crystal & symmetry & case & functional & remark & calculated band-gap energy [eV] & lab value \\
\hline
CrLi2O3 & #12 & - & HSE06 & - & 2.6 & - \\
CaBN & #62 & - & r2SCAN & - & 0.0 & - \\
Ga2ScYN4 & #99 & on the lattice of YScIn2N4 & HSE03 & - & 0.9 & - \\
Cs2Ag2ZnP2 & C2/m & - & DD-r2SCANH with spin-orbit coupling & - & 3.2 & - \\
Al2Li2SiS6 & #9 & - & r2SCAN & - & 3.9 & - \\
BaAgS2 & C2/m & - & HSE06 & - & 1.7 & - \\
ZnK4Te3O12 & #166 & - & HSE06 & - & 2.9 & - \\
Ba2CaNbO5(OH) & Cm & - & HSE06 & - & 5.1 & - \\
Cu2Sr5F12 & #12 & - & HSE06 & - & 2.9 & - \\
Ag3Sr2BaP3 & #194 & - & HSE06 & - & 0.6 & - \\
hexagonal Li3P & - & +2% biaxial strain in the (11-20) plane, other dimensions held & HSEsol & - & 1.3 & - \\
Zr2VCN2 & P3m1 & on the lattice of Ti2VCN2 & r2SCAN & - & 0.0 & - \\
SrCd2Ge2 & I4/mmm & - & PBE & - & 0.0 & - \\
Cs2Al2O9P2 & #2 & - & HSE06 & - & 6.8 & - \\
beta-SiC & - & -2.4% uniaxial strain along [110], other dimensions held & GW (G₀W₀@PBE) & - & 2.0 & unstrained SiC (β (cubic, diamond-type), F-43m): band gap = 2.2 eV \\
IrO2F2 & #9 & - & r2SCAN & - & 0.9 & - \\
BaLiF3 & #221 & - & r2SCAN+D3(BJ) & - & 7.4 & band gap = 9.8 eV \\
HfSi2O6 & #21 & +1.5% shear strain between [001] and [100] & HSE06@PBE & - & 6.6 & - \\
Ir7Ti4Ge6 & #229 & - & PBEsol & - & 0.0 & - \\
IrBO3 & #167 & - & HSE06 & - & 3.6 & - \\
Y3Mg2Al & P-3m1 & - & PBEsol & - & 0.0 & - \\
rutile GeO2 & P42/mnm & +1.5% biaxial strain in the (001) plane, other dimensions held & HSE06@PBE & - & 3.1 & unstrained GeO2 (rutile, P42/mnm): band gap = 4.6 eV (single crystal, spectroscopic ellipsometry) \\
GaSrKH6 & #216 & - & evGW0 & - & 4.2 & - \\
ZnNdSbO & #129 & - & HSE06 & 4f levels left out & 0.8 & - \\
cubic perovskite TaNaO3 & - & - & GW (G₀W₀@PBE) & - & 3.6 & TaNaO3 (perovskite, Pnma): band gap = 4.0 eV (approximate) \\
PtK2As2 & #63 & - & PBE & - & 0.2 & - \\
Cs3NiO2(O2)2 & P-1 & - & r2SCAN+U & - & 0.6 & - \\
ScTeI & Pmmn & - & HSE06 & - & 1.4 & - \\
hexagonal perovskite VCsCl3 & - & - & HSE06 & - & 4.4 & - \\
SnNi2Ti & #225 & at 2 GPa & LDA & - & 0.0 & SnNi2Ti (Heusler, Fm-3m) at ambient pressure: band gap = 0 eV (a metal, no gap) \\
In5Sr3 & #63 & - & r2SCAN & - & 0.0 & - \\
PbSb2O6 & #162 & start: r²SCAN & GW (G₀W₀@r2SCAN) & - & 4.0 & optical gap = 3.54 eV (taking the edge as indirect, at an unstated temperature, by diffuse reflectance, on a powder) \\